First-principles data

[DFT-r2SCAN] cubic RaNbO3 (space group No. 221): logarithmic average phonon frequency ω_log in r2SCAN = 37.5 meV, λ⟨ω²⟩ (r2SCAN) = 449 meV²
[DFT-r2SCAN] orthorhombic HfMnAs2 (space group No. 58): enthalpy of formation = -0.78 eV per atom
[mBJ] monoclinic Na2CO3 (space group No. 12), +3% isotropic strain within the (001) plane (remark: doubtful): CBM effective mass = 4.09 m0
[HSE06@PBE] tetragonal BeZnS2 (space group No. 115): calculated E_gap = 4.10 eV
[DFT-PBE] trigonal ordered Ga0.625Al0.375N (space group No. 156), neutral Al-on-Ga antisite defect (site 5 of 5), 48-site supercell, all Δμ = 0 relative to the elemental phases: defect formation enthalpy ΔHf = -1.87 eV
[DFT-r2SCAN] trigonal NaCoS2 (space group No. 164): energy above the lowest-energy combination of other phases = -36 meV atom⁻¹
[DFT-r2SCAN] orthorhombic Cu5Cd2O8 (space group No. 71): maximum local moment m_max = 0.36 μB, magnetization = 0.14 T, abs((N_↑ − N_↓)/(N_↑ + N_↓)) at EF = 4 %, energy of the lowest non-ferromagnetic order relative to the ferromagnetic state = 7 meV per magnetic atom
[DFT-r2SCAN] rhombohedral Tl3AsS4 (space group No. 160): cell volume per atom = 27.2 Å3/atom; vs expt.: Tl3AsS4 (Pnma): volume = 27.39 Å³/atom (diffraction)
[phonons alone in r2SCAN, at 300 K] KZr3C2O2 (space group R-3m): electron MFP at 300 K from r²SCAN = 13.7 nm
[DFT-PBE] MgS2O6 (space group R-3): net spin moment = 0.00 Bohr magnetons per atom
[r2SCAN+rVV10] orthorhombic Li5GeN3 (space group No. 20): calculated density = 3.05 g/cc, energy above the lowest-energy combination of other phases = 22 meV atom⁻¹, cohesive energy per atom = 3.58 eV per atom; vs expt.: Li5GeN3 (cubic, Ia-3): density = 2.98 g/cm³ (X-ray)
[DFT-r2SCAN] orthorhombic YIrP (space group No. 62): solar absorptance of a flat surface = 55 %, negative of the ratio of the real to the imaginary part of the permittivity at 633 nm = 0.00, spectral reflectance at 633 nm = 46 %, luminous transmittance in daylight (10 nm film) = 31 %, difference in %R between polarizations (λ = 633 nm) = 4 points
[the Hubbard-I limit (on PBEsol, with multiplets scaled as the lanthanides' are)] UCo2P2 (space group P4/nmm): valence of the f ion in the Hubbard-I limit = 4, VB → f electron transfer energy in the Hubbard-I limit = 0.6 eV
[r2SCAN, of the electrons alone, at long wavelengths] Tl2Se3Cl2 (space group C2): index of refraction (n) = 2.481, linear birefringence = 0.331
[DFT-r2SCAN] rhombohedral Y3Ni2 (space group No. 148): calculated density = 5.66 g/cc, energy above the lowest-energy combination of other phases = 29 meV atom⁻¹, cohesive energy per atom = 4.61 eV per atom, total DOS at the Fermi energy = 1.07 per eV per atom; vs expt.: Y3Ni2 (P41212): density = 5.52 g/cm³ (X-ray density, X-ray diffraction)
[SCAN] trigonal Y2InN3 (space group No. 164) (remark: doubtful): hole effective mass (harmonic mean over directions) = 0.591 m0
[DFT-r2SCAN] tetragonal YbCd2Sn (space group No. 123): electrical resistivity due to phonon scattering at 300 K in the direction of highest conductivity, calculated with r²SCAN = 14.43 micro-ohm cm, ratio of the largest to the smallest principal resistivity calculated with r2SCAN = 1.05, electrical resistivity due to phonon scattering at 77 K, calculated with Ziman's formula and the r2SCAN functional = 3.20 micro-ohm cm, temperature coefficient of the phonon-limited resistivity at 300 K in r2SCAN = 0.342 % per K, Drude relaxation time at 300 K (r2SCAN) = 12.9 fs, intraband plasma energy at the r2SCAN level = 5.09 eV
[DFT-r2SCAN] Lu2Y2AgAu3 (space group P-4m2): cell volume per atom = 22.4 Å3/atom
[DFT-r2SCAN] TiSn2O4 (space group P42/mbc): cell volume per atom = 15.4 Å3/atom
[TPSS] orthorhombic HfVTi2O8 (space group No. 65), lattice fixed to that of HfNbTi2O8 (remark: doubtful): electronic DOS in a window of about ±0.4 eV centered on the Fermi energy = 0.244 states/eV per atom, spin polarization around the Fermi energy = 96.82 %
[DFT-r2SCAN] SnSi3 (space group P-4m2): enthalpy of formation = 0.13 eV per atom
[DFT-PBE] trigonal NaFeF4 (space group No. 147): calculated density = 3.21 g/cc, energy above the lowest-energy combination of other phases = 35 meV atom⁻¹, cohesive energy per atom = 4.15 eV per atom; vs expt.: NaFeF4 (NaNbO2F2 type, P21/c): density = 3.28 g/cm³ (single crystal, measured density)
[DFT-r2SCAN] tetragonal ScMgAg (space group No. 107): calculated density = 4.76 g/cc, energy above the lowest-energy combination of other phases = 34 meV atom⁻¹, cohesive energy per atom = 3.02 eV per atom, total DOS at the Fermi energy = 0.68 per eV per atom
[DFT-r2SCAN] natisite-type Li2TiGeO5: calculated density = 3.69 g/cc, cohesive energy per atom = 5.41 eV per atom
[DFT-PBE] NaCuFeF6 (space group C2/c): maximum local moment m_max = 3.71 μB, magnetization = 0.41 T, energy of the lowest non-ferromagnetic order relative to the ferromagnetic state = 26 meV per magnetic atom
[DFT-PBE] Rb3AuSn4 (space group Pmmn): enthalpy of formation = -0.34 eV per atom
[DFT-r2SCAN] orthorhombic YTaB4 (space group No. 65): calculated density = 7.91 g/cc, energy above the lowest-energy combination of other phases = 101 meV atom⁻¹, cohesive energy per atom = 6.83 eV per atom, total DOS at the Fermi energy = 0.13 per eV per atom
[r2SCAN with the coupling to phonons] trigonal Tl2CoPt3Se6 (space group No. 164): electronic specific heat coefficient γ calculated with r2SCAN = 11.96 mJ/(mol K²)
[DFT-PBEsol] cubic Ru2CoSn (space group No. 221): calculated density = 11.08 g/cc, mean nearest-neighbour distance = 2.591 Å, length of lattice vector a = 6.107 Å
[DFT-r2SCAN] CaZn2P2 (space group P-3m1), -1% uniaxial strain along [0001]: CBM effective mass = 0.33 m0
[r2SCAN+rVV10] K2MnO3 (space group Cmcm): enthalpy of formation = -1.89 eV per atom
[r2SCAN+rVV10] hexagonal KMgI3 (space group No. 176): enthalpy of formation = -1.37 eV per atom